Y-Cu-Al compound YCu₄Al₂ (I4/mmm) by r²SCAN -> energy above hull (E_hull) 19 meV/atom, atomization energy per atom 4.21 eV per atom, density of states at the Fermi energy 0.37 per eV per atom, Sommerfeld parameter γ from the bare DOS at EF 6.09 mJ/(mol K²), density 6.40 g/cm3
W-Rh-Cu compound WRh₂Cu, slab cut parallel to the (100) plane, about 8 Å thick ({110} on the underlying tetragonal axes), with Ni for the outermost Cu by PBEsol+DMFT -> Sommerfeld constant 12.304 mJ/(mol K²)
Sr2NiN2 (I4/mmm) by r²SCAN -> vibrational entropy at 50 K 10.5 J/(mol K), vibrational entropy at 100 K 41.5 J/(mol K), vibrational entropy at 200 K 96.5 J/(mol K), vibrational entropy at 298 K 137.0 J/(mol K), vibrational entropy at 600 K 216.0 J/(mol K), vibrational entropy at 1000 K 278.0 J/(mol K)
Mg-Cu-Au compound Mg₅CuAu₄ (P4/mmm) by r²SCAN -> energy above hull (E_hull) 25 meV/atom, atomization energy per atom 3.11 eV per atom, density of states at the Fermi energy 0.28 per eV per atom, Sommerfeld parameter γ from the bare DOS at EF 6.6 mJ/(mol K²), density 9.47 g/cm3, formation energy per atom including spin-orbit coupling -0.504 eV per atom
Cu2BeGeSe4 (I-4) by r²SCAN, quasi-harmonic to first order, at constant pressure, with the electrons' part, if any -> r2SCAN-calculated heat capacity Cp at 300 K 184.8 J/(mol K)
Ca₁₂N₂P₅ (C2/m) by r²SCAN+rVV10 -> energy above hull (E_hull) 79 meV/atom, atomization energy per atom 3.97 eV per atom, density of states at the Fermi energy 0.27 per eV per atom, Sommerfeld parameter γ from the bare DOS at EF 12.3 mJ/(mol K²), density 2.26 g/cm3
lanthanum gold telluride (La₅AuTe₄) (I4/m) by r²SCAN+rVV10 -> energy above hull (E_hull) 8 meV/atom, atomization energy per atom 5.14 eV per atom, density of states at the Fermi energy 0.41 per eV per atom, Sommerfeld parameter γ from the bare DOS at EF 9.7 mJ/(mol K²), density 7.04 g/cm3, formation energy per atom including spin-orbit coupling -1.642 eV per atom
scandium tantalum aluminum carbide (Sc₄Ta₂Al₃C₃) (C2/c) by r²SCAN -> energy above hull (E_hull) 60 meV/atom, atomization energy per atom 6.10 eV per atom, density of states at the Fermi energy 0.46 per eV per atom, Sommerfeld parameter γ from the bare DOS at EF 13.0 mJ/(mol K²), density 5.62 g/cm3, formation energy per atom including spin-orbit coupling -0.631 eV per atom
V-Mo-Cr compound V₂MoCr (F-43m) by r²SCAN -> energy above hull (E_hull) 81 meV/atom, atomization energy per atom 4.61 eV per atom, density of states at the Fermi energy 0.89 per eV per atom, Sommerfeld parameter γ from the bare DOS at EF 8.36 mJ/(mol K²), density 7.82 g/cm3
Ho3CuSiS7 (P63) by r²SCAN -> vibrational entropy at 50 K 36 J/(mol K), vibrational entropy at 100 K 114 J/(mol K), vibrational entropy at 200 K 252 J/(mol K), vibrational entropy at 298 K 353 J/(mol K), vibrational entropy at 600 K 548 J/(mol K), vibrational entropy at 1000 K 698 J/(mol K)
cobalt iridium silicide (CoIr₂Si₄) (C2/m) by PBEsol+DMFT -> Sommerfeld constant 10.178 mJ/(mol K²)
Co4Ga3Ge (R3) by r²SCAN+DMFT at 600 K with a fixed double counting -> relative DMFT spectral weight of the magnetic ions at the poorer gap edge (taken as 0 for no gap or a gap set by a wide band) 0.00 %, electronic heat capacity coefficient by DMFT 30.56 mJ/(mol K²)
Ba-Fe-Al compound BaFe₂Al₉ (P6/mmm) by r²SCAN -> vibrational entropy at 50 K 22 J/(mol K), vibrational entropy at 100 K 82 J/(mol K), vibrational entropy at 200 K 212 J/(mol K), vibrational entropy at 298 K 313 J/(mol K), vibrational entropy at 600 K 510 J/(mol K), vibrational entropy at 1000 K 660 J/(mol K)
barium copper oxide (Ba₃Cu₂O₅) (Immm) by PBEsol+DMFT -> Sommerfeld constant 5.99 mJ/(mol K²)
Sc-Mg-Cu compound Sc₂MgCu₂ (P4/mbm) by r²SCAN -> energy above hull (E_hull) 0.0 meV/atom, atomization energy per atom 3.74 eV per atom, density of states at the Fermi energy 1.01 per eV per atom, Sommerfeld parameter γ from the bare DOS at EF 11.85 mJ/(mol K²), density 4.40 g/cm3
molybdenum silicide (Mo₂Si) (P-31m) by PBEsol+DMFT -> Sommerfeld constant 3.126 mJ/(mol K²)
V-Re compound VRe (R-3m) by PBEsol+DMFT -> Sommerfeld constant 4.784 mJ/(mol K²)
Sc3TaN4 (Cmmm) by r²SCAN, harmonic, at constant volume -> r²SCAN-calculated harmonic lattice heat capacity Cv at 298 K 149.6 J/(mol K)
geikielite (MgTiO3) (R-3) by harmonic phonons in HSE06 (as a correction to r²SCAN's) -> HSE06 vibrational entropy S_vib at 298 K 73.5 J/(mol K), CV (298 K, harmonic, HSE06) 90.5 J/(mol K), high-to-low edge ratio of the lowest-lying vibrational band gap with the HSE06 hybrid functional (1 for a gapless spectrum) 1, highest zone-centre mode wavenumber from HSE06 neglecting LO/TO splitting 727 cm⁻¹, frequency of the most unstable phonon mode in HSE06 (negative, or 0 if all modes are stable) 0 cm⁻¹, wavenumber of the lowest-lying q = 0 optical phonon at the HSE06 level (negative for an unstable mode) 224 cm⁻¹ [experimental value: standard entropy 74.52 J/(mol K) (298 K), heat capacity 91.88 J/(mol K) (298 K), highest zone-centre phonon 714 cm⁻¹ (powder, 293 K, Raman spectroscopy)]
Zr-Co compound Zr₆Co₂₃ (Fm-3m) by r²SCAN -> energy above hull (E_hull) 0.0 meV/atom, atomization energy per atom 5.12 eV per atom, density of states at the Fermi energy 0.68 per eV per atom, Sommerfeld parameter γ from the bare DOS at EF 46.1 mJ/(mol K²), density 8.35 g/cm3
Sr-Ir-Al compound SrIrAl (P4/nmm) by r²SCAN -> energy above hull (E_hull) 33 meV/atom, atomization energy per atom 4.83 eV per atom, density of states at the Fermi energy 0.36 per eV per atom, Sommerfeld parameter γ from the bare DOS at EF 2.55 mJ/(mol K²), density 7.51 g/cm3, formation energy per atom including spin-orbit coupling -0.636 eV per atom
MoVPt2Se8 (P2) by PBEsol+DMFT -> Sommerfeld constant 20.48 mJ/(mol K²)
Ti-Ta-Nb compound TiTaNb₂ (P4/mmm) by r²SCAN -> energy above hull (E_hull) 53 meV/atom, atomization energy per atom 6.33 eV per atom, density of states at the Fermi energy 1.61 per eV per atom, Sommerfeld parameter γ from the bare DOS at EF 15.20 mJ/(mol K²), density 9.68 g/cm3, formation energy per atom including spin-orbit coupling 0.048 eV per atom
amorphous Si₂₁.₆Al₇B₄.₂P₂.₁O₆₅.₂ by r²SCAN+rVV10 (remark: a learned potential made the glass) -> vibrational entropy at 300 K 1.70 k_B per atom, zero-point energy (ZPE) 105 meV/atom
lanthanum osmium aluminum boride (LaOs₂Al₂B) (P4/mmm) by r²SCAN -> energy above hull (E_hull) 0.0 meV/atom, atomization energy per atom 6.18 eV per atom, density of states at the Fermi energy 0.31 per eV per atom, Sommerfeld parameter γ from the bare DOS at EF 4.38 mJ/(mol K²), density 9.58 g/cm3, formation energy per atom including spin-orbit coupling -0.574 eV per atom
tungsten niobium silicide (WNbSi₂) (P4mm) by PBEsol+DMFT -> Sommerfeld constant 4.492 mJ/(mol K²)
Ca-Ni-In compound CaNiIn (Pnma) by r²SCAN -> energy above hull (E_hull) 47 meV/atom, atomization energy per atom 3.39 eV per atom, density of states at the Fermi energy 0.55 per eV per atom, Sommerfeld parameter γ from the bare DOS at EF 3.93 mJ/(mol K²), density 5.67 g/cm3
CaF2 (P6/mmm) by a learned potential, harmonic, at constant volume, without any electrons' part, on a structure that the potential relaxed and DFT didn't -> harmonic heat capacity at 298 K by a learned potential 65.4 J/(mol K) [experimental value: CaF2 (Fm-3m): heat capacity 67.03 J/(mol K)]
Zr-Rh-In compound Zr₂Rh₄In₃ (C2/m) by r²SCAN -> energy above hull (E_hull) 84 meV/atom, atomization energy per atom 5.17 eV per atom, density of states at the Fermi energy 0.30 per eV per atom, Sommerfeld parameter γ from the bare DOS at EF 6.48 mJ/(mol K²), density 9.88 g/cm3
iron cobalt boride (FeCoB₂) (Pmc2₁) by r²SCAN, harmonic, at constant volume -> r²SCAN-calculated harmonic lattice heat capacity Cv at 298 K 71.2 J/(mol K)
Eu-Cd-Tl compound Eu₂CdTl (Fm-3m) by r²SCAN -> energy above hull (E_hull) 0.0 meV/atom, atomization energy per atom 2.36 eV per atom, density of states at the Fermi energy 0.73 per eV per atom, Sommerfeld parameter γ from the bare DOS at EF 6.84 mJ/(mol K²), density 8.48 g/cm3, formation energy per atom including spin-orbit coupling -0.508 eV per atom
dhcp Pd (P63/mmc) by PBEsol+DMFT -> Sommerfeld constant 7.604 mJ/(mol K²) [experimental value: Pd (Fm-3m): Sommerfeld coefficient 9.42 mJ/(mol K²) (low-temperature calorimetry)]